Computed values

* Ba2CdSe3 in Pnma: r²SCAN calculated density 5.444 g/cm^3, mean NN distance 2.870 Å, unit-cell parameter a 9.318 Å, unit cell dimension b 4.526 Å, unit-cell parameter c 18.05 Å, mean radius of the first coordination shell around the selenium site 2.670 Å; vs experiment: a = 9.225, b = 4.482, c = 17.871 Å (diffraction, on the paper's own axes)
* PtAuZn<sub>2</sub> in P4/mmm, #123: r²SCAN platinum 5d density of states at the Fermi energy per eV per platinum atom 0.27, gold 5d density of states at the Fermi energy per eV per gold atom 0.10, zinc 3d density of states at the Fermi energy per eV per zinc atom 0.007